Simulation summary

orthorhombic Y<sub>2</sub>PdCdAl<sub>4</sub> in No. 38 by PET-OMat-S (machine-learned potential) -> softest optical mode frequency at q = 0 (negative if unstable) 51.67 1/cm
cubic antiperovskite Ca<sub>3</sub>GeO, external pressure of 3 GPa by hybrid DFT (HSE06) -> lattice parameter a 4.655 Å, volumetric mass density 3.439 g/cm3, mean nearest-neighbor separation 2.520 Å, shortest O–X distance (X in the first shell) 2.327 Å, longest O bond length in the first coordination shell 2.327 Å, volume strain ε<sub>V</sub> -4.277 % [lab value: Ca3GeO (Pm-3m) at ambient pressure: a = 4.728 Å (diffraction)]
MnWF6 in R-3 by r2SCAN+U -> E<sub>hull</sub> 0.0 meV/atom, volumetric mass density 5.11 g/cm3
tetragonal V<sub>2</sub>Sn in No. 139, +2% isotropic strain within the (100) plane by DFT (r2SCAN) -> softest optical mode frequency at q = 0 (negative if unstable) 167.4 1/cm
Ba2SeO5 in I4mm by DFT (r2SCAN) -> in-plane (ab) hole effective mass 4.3 m_0, m<sub>h</sub>* along c 25 m_0
orthorhombic Ta<sub>3</sub>NbNi<sub>2</sub> in No. 42 by DFT (r2SCAN) -> average energy of a set of vacancies 2.77 eV
cubic HCl in No. 225, external pressure of 1.5 GPa by r2SCAN+rVV10 -> cell volume per atom 11.1 Å3/atom [lab value: HCl (Cmc21) at ambient pressure: volume 19.77 Å³/atom (diffraction)]
Pb2V2O5(SeO3)2 in P-1 by DFT (r2SCAN) -> cell volume per atom 14.1 Å3/atom [lab value: volume 14.04 Å³/atom (293 K, diffraction)]
tetragonal WFe<sub>2</sub>Pt in No. 123 by DFT (r2SCAN) -> T<sub>CW</sub> -1200 K
rhombohedral V<sub>2</sub>CSb in No. 166 by DFT (r2SCAN) -> real part of the dielectric function at 633 nm -8.2, imaginary permittivity ε″ at 633 nm 23
NaBe2(BO3)F2 in C2 by DFT (r2SCAN) -> linear pressure coefficient of E<sub>g</sub> 168 meV/GPa, calculated volumetric deformation potential of the energy gap -5.13 eV, calculated dE_g^dir/d ln V -5.13 eV, modulus of hydrostatic compression 30.5 GPa
triclinic Rb<sub>2</sub>In<sub>2</sub>(Te<sub>4</sub>O<sub>10</sub>)(TeO<sub>3</sub>)<sub>2</sub> in No. 2, substitutional nitrogen impurity at the oxygen site, on the 2i (0.23, 0.57, 0.73) site by r2SCAN with HSE06 band edges -> ZPL of the conduction-band-to-defect transition (initial charge state 0) 2.91 eV, reorganisation energy λ for electron capture by a centre of charge 0 1.09 eV, average phonon energy for electron capture in charge state 0 48 meV, lower bound on the Huang–Rhys factor S for electron capture in charge state 0 22.9, configuration-coordinate crossing-point barrier for electron capture by the 0 charge state 0.76 eV, PL peak position for radiative electron capture by the 0 charge state 1.82 eV
monoclinic AgTl<sub>2</sub>CrCl<sub>6</sub> in No. 12 by DFT-PBEsol -> calculated maximum gap around the Fermi energy 0.893 eV, calculated gap between the highest occupied and lowest unoccupied levels 0.893 eV
orthorhombic Ti<sub>2</sub>Pd<sub>2</sub>Au (0 1 0) in No. 63 by DFT-PBEsol -> workfunction 4.51 eV
orthorhombic Ba<sub>7</sub>Ca<sub>8</sub>ZnO<sub>16</sub> in No. 31 by r2SCAN0 -> volumetric mass density 4.80 g/cm3
HfAuGa in P-6m2, (11-20) surface by DFT (r2SCAN) -> workfunction 4.68 eV
trigonal La<sub>3</sub>GeTe<sub>2</sub> (01-14) in No. 164 by RPBE -> ΔE_H (RPBE) -0.03 eV
hexagonal MgNb<sub>2</sub>B<sub>6</sub> in No. 191 by DFT (r2SCAN) (remark: metallic, and in good metals electrons carry most of the heat) -> Wiedemann–Franz electronic thermal conductivity at 300 K 57 W m-1 K-1, bulk/shear modulus ratio 1.07, longitudinal speed of sound 10.1 km/s, shear wave velocity 6.49 km/s, Debye sound velocity v<sub>D</sub> 7.13 km/s, Debye temperature 1013 K, lower limit of lattice thermal conductivity 2.9 W m-1 K-1
tetragonal Y<sub>2</sub>Sc<sub>2</sub>Sn<sub>2</sub>O in No. 139 by DFT (r2SCAN) -> magnitude of the Y spin magnetic moment with spin-orbit coupling 0.17 Bohr magnetons, magnitude of the Sc spin magnetic moment with spin-orbit coupling 0.17 Bohr magnetons, total spin moment M<sub>spin</sub> with spin–orbit coupling (SOC) 1.67 μB per formula unit
I-Cu<sub>2</sub>WS<sub>4</sub>, substitutional niobium impurity at the tungsten site by r2SCAN+rVV10 with HSE06 band edges -> E(0/-) - E<sub>VBM</sub> 0.79 eV, E<sub>CBM</sub> - E(0/-) 1.54 eV
monoclinic Ti<sub>2</sub>Ni<sub>2</sub>Cu<sub>3</sub> in No. 12 by DFT (r2SCAN) -> EFG V<sub>zz</sub> (Ti) 2.04 ×10²¹ V/m², Ti quadrupolar asymmetry parameter η<sub>Q</sub> 0.13, modulus of the titanium nuclear quadrupole coupling e²Qq/h 12.2 MHz, max. NQR freq. (Ti) 2.61 MHz, EFG V<sub>zz</sub> (Ni) 2.67 ×10²¹ V/m², Ni quadrupolar asymmetry parameter η<sub>Q</sub> 0.99
monoclinic AuSn<sub>2</sub>GeTe<sub>4</sub> in No. 10 by r2SCAN+rVV10 -> Te 5p PDOS at E<sub>F</sub> (states/eV/Te atom) 0.28
monoclinic Li<sub>3</sub>LaBi<sub>2</sub>S<sub>6</sub> in No. 12 by DFT (r2SCAN) -> S 3p PDOS per atom integrated over occupied states 4.9, VBM-referenced center of mass of the occupied S 3p partial DOS -2.04 eV
rhombohedral CeAm<sub>3</sub>O<sub>8</sub> in No. 166 by DFT (r2SCAN) -> μ_Ce 0.07 Bohr magnetons
tetragonal Mg<sub>14</sub>MnVO<sub>16</sub> in No. 123 by hybrid DFT (HSE06) -> calculated bandgap energy 3.07 eV
UPuFeRu in F-43m by DFT (r2SCAN) -> ⟨V<sub>Bader</sub>⟩(U) 18.4 Å³, ⟨V<sub>Bader</sub>⟩(Pu) 18.3 Å³, ⟨V<sub>Bader</sub>⟩(Fe) 12.6 Å³, ⟨V<sub>Bader</sub>⟩(Ru) 17.6 Å³
triclinic NiNb<sub>3</sub>(PO<sub>4</sub>)<sub>6</sub> in No. 1 by r2SCAN+U shifted to the HSE06 gap -> zero-frequency electronic refractive index 1.86, high-frequency dielectric constant 3.48, n at 589 nm 2.08, zero-frequency electronic birefringence Δn(0) 0.135, optical anisotropy Δn (589 nm) 0.367, direct optical absorption onset E<sub>onset</sub> at 1 μm⁻¹ 2.11 eV
orthorhombic LaInS<sub>3</sub> in No. 62 by HSE06 + spin-orbit coupling -> undoped b-axis Seebeck coefficient at 900 K -471 uV/K, Seebeck coefficient along c at zero doping and T = 900 K -930 uV/K
cubic Rb<sub>2</sub>KFeF<sub>6</sub> by hybrid DFT (HSE06) -> calculated min. direct gap 6.45 eV
monoclinic MnCoP<sub>6</sub> in No. 12 by DFT (r2SCAN) -> μ_Mn 2.08 Bohr magnetons, μ_Co -0.14 Bohr magnetons
LiPdIn2 in Fm-3m by DFT (r2SCAN) -> second-order elastic constant C<sub>11</sub> 98.9 GPa, second-order elastic constant C<sub>12</sub> 72.3 GPa, second-order elastic constant C<sub>44</sub> 58.6 GPa
In4AlGaAs4Sb2 in P1 by PET-OMAD-S (machine-learned potential) -> longitudinal sound velocity v<sub>l</sub> (polycrystalline) 3.980 km/s, transverse elastic wave velocity in the polycrystal 2.155 km/s, Debye characteristic temperature from elastic data 235.2 K